Simulation summary

We ran PBEsol+DMFT on ScRu2P2 in I4/mmm and found that its electronic heat capacity coefficient γ is 4.680 mJ/(mol K²).
We ran PBEsol+DMFT on CaMg$_3$La$_2$Ni$_4$ in C222, orthorhombic and found that its electronic heat capacity coefficient γ is 18.46 mJ/(mol K²).
When a sheet of VSiTe in P4/nmm (3 layers) is calculated with PBEsol+DMFT, the electronic heat capacity coefficient γ is 6.909 mJ/(mol K²).
When Nb$_2$Co$_7$ in C2/m, monoclinic is calculated with PBEsol+DMFT, the electronic heat capacity coefficient γ is 61.371 mJ/(mol K²).
We ran PBEsol+DMFT on Rh4Ni3Ge in I4/mmm and found that its electronic heat capacity coefficient γ is 40.320 mJ/(mol K²).
We ran PBEsol+DMFT on Fe$_3$GaAl$_2$ in P4/mmm, tetragonal and found that its electronic heat capacity coefficient γ is 35.046 mJ/(mol K²).
We ran PBEsol+DMFT on Zr2FeIr2CoAl2 in P-4m2 and found that its electronic heat capacity coefficient γ is 19.016 mJ/(mol K²).
We ran PBEsol+DMFT on Mn$_2$As$_3$P$_5$ in P1, triclinic and found that its electronic heat capacity coefficient γ is 2.10 mJ/(mol K²).
When orthorhombic perovskite SrMoO$_3$ in Imma, orthorhombic (uniaxial strain ε = +1.5% along [001]) is calculated with PBEsol+DMFT, the electronic heat capacity coefficient γ is 6.150 mJ/(mol K²). Measurements on SrMoO3 (Imma) find a Sommerfeld coefficient of 7.9 mJ/(mol K²) (roughly, from the heat capacity, on single crystals).
When NbIr$_5$ in Cmmm, orthorhombic is calculated with PBEsol+DMFT, the electronic heat capacity coefficient γ is 9.084 mJ/(mol K²).
We ran PBEsol+DMFT on Ti$_3$Pt$_2$CoAl$_3$ in P$\bar{6}$2m, hexagonal and found that its electronic heat capacity coefficient γ is 13.833 mJ/(mol K²).
When Ba$_2$CoAgC in P4/mmm, tetragonal is calculated with PBEsol+DMFT, the electronic heat capacity coefficient γ is 20.160 mJ/(mol K²).
When Zr$_2$VFe$_3$ in P6$_3$/mmc, hexagonal is calculated with PBEsol+DMFT, the electronic heat capacity coefficient γ is 50.160 mJ/(mol K²).
We ran PBEsol+DMFT on the (0001) surface of Ti2Pd2Sn in R-3m (9.5 Å film) and found that its electronic heat capacity coefficient γ is 14.830 mJ/(mol K²).
When VS$_2$ in R$\bar{3}$m, rhombohedral (biaxially strained by -1.6% in the (0001) plane) is calculated with PBEsol+DMFT, the electronic heat capacity coefficient γ is 7.095 mJ/(mol K²).
When V$_2$Mn in I4/mmm, tetragonal is calculated with PBEsol+DMFT, the electronic heat capacity coefficient γ is 4.053 mJ/(mol K²).